Calculated properties

Cs3P7 (Cm); r2SCAN+rVV10; density 3.00 g/cm³; cohesive energy 3.22 eV/atom
MgSnN2 (R-3m); PET-OMat-S (machine-learned potential); volume 11.6 Å³ per atom
monoclinic ZrVNi4(100) slab (No. 12), 11.7 Å thick layer; PBEsol; density of states within about 0.2 eV of the Fermi level 0.794 states/eV per atom
MgSeO3 (P213); PBE; density 4.03 g/cm³; cohesive energy 4.25 eV/atom
K3Zn2MnF9 (P4/mmm); r2SCAN+U; largest atomic moment 4.18 μB; magnetisation 0.00 T; lead of parallel spins over the best other order -27 meV per magnetic atom
cubic perovskite LiBaF3, ε = +3% along [001], all other strain components zero; LDA; theoretical smallest direct gap 6.434 eV [measured: unstrained LiBaF3 (Pm-3m): optical gap = 10.08 eV (single crystal, VUV absorption edge)]
c-BAs, +2.4% [111] uniaxial strain; PET-MAD-S 1.6 (machine-learned potential); lowest optical phonon at the zone centre (negative if imaginary) 646.8 cm⁻¹; mean lattice thermal conductivity at 300 K 1123 W/(m K); lattice thermal conductivity across the c axis at 300 K 1132 W/(m K); lattice thermal conductivity along the c axis at 300 K 1106 W/(m K); mean lattice thermal conductivity at 300 K with a single isotope of each element 1283 W/(m K) [measured: unstrained BAs (F-43m): thermal conductivity = 1320 W/(m K) (295 K); unstrained BAs (zincblende, F-43m): thermal conductivity = 1300 W/(m K) (single crystal, 298 K)]
trigonal Ba3Sb2Te4F4 (No. 156); r2SCAN+rVV10; net moment 0.00 μB per atom
NiO (Fm-3m); r2SCAN linear response, Monte Carlo; Néel temperature by linear response 436 K [measured: Néel temperature = 525 K (bulk)]
trigonal SrMg2As2 (No. 164), antimony replacing magnesium (Sb_Mg), -3% biaxial strain in the (0001) plane (indexed on the ordered cell), 1 in 12; HSEsol (remark: doubtful); net spin moment of the cell 0.500 μB; largest spin moment on one atom 0.066 μB
tetragonal InAlSe2 (No. 140); HSE06; theoretical least direct gap 0.44 eV; density 4.76 g/cm³; energy above competing phases 37 meV/atom
Mg2Si (Fm-3m); PET-OMAD, quasi-harmonic to first order (on a structure that the potential relaxed and DFT didn't); mean linear thermal expansion at 300 K by a learned potential 15.8 10⁻⁶/K; mean linear thermal expansion from 300 to 1000 K by a learned potential 17.0 10⁻⁶/K; mean Grüneisen parameter at 300 K by a learned potential 1.42; thermal expansion along a at 300 K by a learned potential 15.8 10⁻⁶/K; thermal expansion along b at 300 K by a learned potential 15.8 10⁻⁶/K; thermal expansion along c at 300 K by a learned potential 15.8 10⁻⁶/K [measured: linear thermal expansion coefficient = 14.8 10⁻⁶/K (CaF2 type), Grüneisen parameter = 1.32 (high-temperature value, thermal expansion)]
NaSn2F5 (Ccce); HSE06; theoretical least direct gap 4.54 eV
NaAgAs2S4 (P1); r²SCAN; volume 21.9 Å³ per atom
orthorhombic Ni3SnP6 (No. 51); r²SCAN; volume 15.4 Å³ per atom
KLiI2 (P4/mmm); rSCAN (remark: doubtful: it includes the strain energy of another functional's geometry); energy of mixing from KI and LiI in the Fm-3m structure 93.01 meV/atom
A15 Nb3Ir; PBEsol; resistivity at 300 K 39.5 μΩ cm
Na2TiTeO6 (R3); PBE; net moment 0.00 μB per atom
rhombohedral Li3MgPt2Ge2 (No. 160); r²SCAN; width of the clear window above the lowest plasmon 0.00 eV; width of the hyperbolic range of photon energy 0.00 eV; chroma C* 63; lightness L* 84; redness a* 2; yellowness b* 63
monoclinic Li3Fe2CrO6 (No. 12); r2SCAN+U; net moment 0.00 μB per atom
kotulskite (PdTe) (P63/mmc), at 1 GPa; PBEsol; change in volume -0.839 %
fluorite-type AuGa2, +3% [001] uniaxial strain; PBE+D4; density of states within about 0.2 eV of the Fermi level 0.312 states/eV per atom; mean Fermi velocity 10.98 10⁵ m/s; energy relative to the unstrained cell 2.618 meV/atom; uniaxial stress, positive in tension 1.306 GPa
tetragonal GaAlSb2 (No. 115); GW (G₀W₀@PBE); theoretical band gap 0.98 eV
ZrBr (C2/m); PBE; volume 26.4 Å³ per atom [measured: ZrBr (R-3m): volume = 24.86 Å³/atom (diffraction)]
Sc2ZnCd (Fm-3m); r²SCAN; density of states within about 0.4 eV of the Fermi level 0.788 states/eV per atom
rhombohedral TbOF (No. 166); r²SCAN; energy of formation -4.24 eV per atom
tetragonal Tl2MgF4(001) slab (No. 139); r2SCAN+rVV10; surface energy 0.21 J/m²
Sr–O in 20 nm of Ga17In19N36; VASP (HSE06 on PBE+U geometries); level above the valence edge 0.3920 eV; barrier to electron capture 0.233 eV
monoclinic Th2TaReN6 (No. 14); HSE06; theoretical band gap 0.00 eV
tetragonal Ti2Ru (No. 139); isotropic Eliashberg theory in PBEsol; superconducting temperature by isotropic Eliashberg theory 0.5 K
rhombohedral TlScSe2 (No. 166); HSE06; theoretical band gap 1.02 eV
tetragonal InAsO4 (No. 82); a calculation of effective masses (r2SCAN on HSE06's structure, without spin-orbit coupling); mean hole mass 10.22 mₑ; density-of-states mass of the electrons 0.52 mₑ; electron mass in the lightest direction 0.50 mₑ; electron mass in the heaviest direction 0.55 mₑ; electrons' distance to the next band at their edge 5.00 eV; density-of-states mass of the holes 21.20 mₑ